Computed values

Q: What does PBEsol give for Cl4 Cs2 O2 U1 in C2/m ((001) biaxial strain, ε = +0.75%)?
A: The atomic volume is 28.9 A^3/atom.
Experiment gives unstrained Cl4 Cs2 O2 U1 (C2/m) a volume of 29.24 Å³/atom (diffraction).

Q: What does r²SCAN give for Fe1 Ga3 Ti2 in P6_3/mmc?
A: The main component Vzz of the EFG tensor at Ti is -0.20 ×10²¹ V/m², the (Vxx − Vyy)/Vzz at the Ti site is 0.77, the abs(CQ) for Ti is 1.17 MHz, the highest NQR transition frequency for Ti is 0.235 MHz, the main component Vzz of the EFG tensor at Fe is -1.01 ×10²¹ V/m² and the (Vxx − Vyy)/Vzz at the Fe site is 0.49.